Calculated properties

Calculations on Y2NiIn2Sn4 (space group Cmmm) with DFT (r2SCAN) yield a resistivity times mean free path along worst axis of 44.6 ×10⁻¹⁶ Ω m². Calculations on a Ba dopant on a La site (Ba_La) in RbK2LaBr6 (space group No. 146) (on 1 of 4 sublattice sites) with r2SCAN+D3(BJ)-ATM yield a net spin moment of the cell of 0.997 μB and a largest spin moment on one atom of 0.188 μB. With DFT (r2SCAN), we obtain for Ni2TaSi (space group No. 194) a formation energy of -0.53 eV per atom. With DFT (r2SCAN), we obtain for Sc2CoPt (space group No. 225) a sizes of spin moments (with spin-orbit coupling, Co) of 1.58 μB, a sizes of spin moments (with spin-orbit coupling, Pt) of 0.15 μB and a net spin moment (with spin-orbit coupling) of 1.04 μB per formula unit. With DFT (r2SCAN), we obtain for Pd2Ge (space group No. 129) a transverse speed of sound in a polycrystal of 2.054 km/s and an elastic Debye temperature of 276.7 K. With SCAN, we obtain for AgIn5Te8 (space group P-42m) a calculated band gap of 0.57 eV. As measured, it has a band gap of 1.11 eV (optical). With r2SCAN + SOC, we obtain for negative charge carriers (e⁻) in strontium hexafluorogermanate (SrGeF6) (space group No. 225) a Seebeck coefficient at 300 K (doping 1e+18 per cm³) of -436 μV/K, a Seebeck coefficient at 300 K (doping 1e+19 per cm³) of -243 μV/K and a Seebeck coefficient at 300 K (doping 1e+20 per cm³) of -86 μV/K. With DFT (r2SCAN), we obtain for ZnIn3AsTe4 (space group No. 1) (remark: signs depend on the cell's orientation) a second-harmonic coefficient (d13) of 91.6 pm/V, a second-harmonic coefficient (d12) of -85.7 pm/V, a second-harmonic coefficient (d14) of 67.1 pm/V, a second-harmonic coefficient (d11) of 4.90 pm/V, a second-harmonic coefficient (d23) of 3.00 pm/V and a second-harmonic coefficient (d22) of 2.81 pm/V.